Q: What does DFT-r2SCAN give for Ca5 Ga6 O14 (space group No. 36) (T = 600 K)?
A: The frequency below which heat is carried (50%) is 48 cm-1 and the frequency below which heat is carried (90%) is 222 cm-1.

Q: What does DFT-PBEsol give for Hg1 Pb3 Te4 (space group No. 12)?
A: The lowest optical phonon at the zone centre (negative if imaginary) is 17.57 cm⁻¹.

Task: estimate the r²SCAN+U result for o-DyMnO₃.
Answer: bulk over shear modulus 2.22, longitudinal sound speed 6.03 km/s, transverse sound speed 3.20 km/s, mean sound speed 3.57 km/s, Debye temperature 474 K and minimum lattice thermal conductivity 1.4 W/(m K)

Task: estimate the HSE06+SOC result for electrons in W2MoTe4Se2 (space group P3m1).
Answer: Seebeck coefficient at 900 K (doping 1e+18 per cm³) -147 μV/K, Seebeck coefficient at 900 K (doping 1e+19 per cm³) -255 μV/K and Seebeck coefficient at 900 K (doping 1e+20 per cm³) -157 μV/K

Task: estimate the DFT-HSE06 result for Ag1 Cu1 In2 S2 Se2 (space group No. 1).
Answer: calculated smallest direct gap 1.060 eV

Task: estimate the DFT-r2SCAN result for SrMg3Pd2 (space group P6/mmm).
Answer: plasma frequency 5.45 eV, rms Fermi velocity 7.87 ×10⁵ m/s, resistivity times mean free path 13.9 ×10⁻¹⁶ Ω m², lowest plasma frequency 4.68 eV, highest plasma frequency 6.73 eV and resistivity times mean free path along best axis 10.3 ×10⁻¹⁶ Ω m²

Task: estimate the r²SCAN+rVV10 result for La3Sb2P (space group Fddd).
Answer: states at the Fermi level 0.069 per eV per atom

Task: estimate the r²SCAN+SOC result for Sr2BiSbO6 (space group R-3) (at 2 GPa).
Answer: volume 15 Å³ per atom

Q: What does DFT-PBEsol give for L12 Pt₃Al (-2.4% (001) biaxial strain)?
A: The lowest optical phonon at the zone centre (negative if imaginary) is 104.8 cm⁻¹.

Task: estimate the DFT-HSE06 result for a neutral Ga-on-Ge antisite in GaGe2Sb (space group I-42d) (32-atom cell, from the pure elements) (remark: doubtful: it includes the strain energy of another functional's geometry).
Answer: formation energy 0.2 eV

When Al1 La1 O3 (R-3c) is measured, the band gap is 5.6 eV (single crystal, optical measurement). When Al1 La1 O3 (amorphous) is measured, the band gap is 5.6 eV.
Task: estimate the GW (G₀W₀@r²SCAN) result for Al1 La1 O3 (space group No. 74).
Answer: calculated least direct gap 5.75 eV, quasiparticle weight at valence top 0.78, quasiparticle weight at conduction bottom 0.84, calculated band gap with spin-orbit coupling 5.72 eV and calculated least direct gap with spin-orbit coupling 5.72 eV

Task: estimate the DFT-r2SCAN result for Ag1 Cu2 Se3 (space group No. 9).
Answer: formation energy -0.1 eV per atom

Task: estimate the DFT-r2SCAN result for L21 Ni₂MnSi.
Answer: plasma frequency 6.41 eV, rms Fermi velocity 5.99 ×10⁵ m/s, resistivity times mean free path 7.90 ×10⁻¹⁶ Ω m² and spin polarisation of current 58 %

Task: estimate the r²SCAN+rVV10 result for C1 La4 S1 Se2 (space group No. 10).
Answer: interband ε2 (0.5 eV) 38, interband ε2 (0.75 eV) 13, interband ε2 (1 eV) 8.9, interband ε2 (1.25 eV) 4.9, interband ε2 (1.5 eV) 4.3 and interband ε2 (2 eV) 3.8

Q: What does r²SCAN+rVV10 give for As1 Ca2 Ga1 Ge1 (space group No. 11)?
A: The calculated band gap is 0.0 eV.

Q: What does vdW-DF-cx give for Ag1 Co1 Cu1 Sn1 (space group No. 47)?
A: The density of states within about 0.4 eV of the Fermi level is 0.707 states/eV per atom.

Q: What does r²SCAN+rVV10 give for cubic zinc selenide (110) on rhombohedral KHoS₂(101̄4)?
A: The work of separation is 0.540 J/m², the shortest distance across is 2.39 Å and the interface dipole is 1.28 eV.

Task: estimate the DFT-HSE06 result for Ba1 O6 Pd1 Te1 (space group No. 149).
Answer: calculated band gap 3.3 eV

Task: estimate the DFT-r2SCAN result for Al11 Mg18 (space group No. 8).
Answer: mean Bader charge (Mg) 1.31 e and mean Bader charge (Al) -2.06 e

Q: What does DFT-r2SCAN give for B2 La5 N4 O2 (space group No. 12)?
A: The formation energy is -2.0 eV per atom.

Q: What does DFT-HSE06 give for Cs2CeFe2O6 (space group R-3m)?
A: The calculated least direct gap is 2.71 eV.

Q: What does DFT-HSE06 give for Rb3Na2CuP2 (space group P63/mmc)?
A: The calculated least direct gap is 1.07 eV and the calculated band gap with spin-orbit coupling is 1.04 eV.

Task: estimate the r²SCAN+SOC result for BaAg2TiF8 (space group P2/m).
Answer: valence spin splitting 0.00 meV, valence spin splitting coefficient α 0.00 eV Å, conduction spin splitting 0.00 meV and conduction spin splitting coefficient α 0.00 eV Å

Q: What does r²SCAN+rVV10 with HSE06 band edges give for Pm-3m SrTiO3(100) on P4/nmm Bi2OS2(001), fit 2?
A: The valence offset (film less substrate) is -1.59 eV and the conduction offset (film less substrate) is 0.801 eV.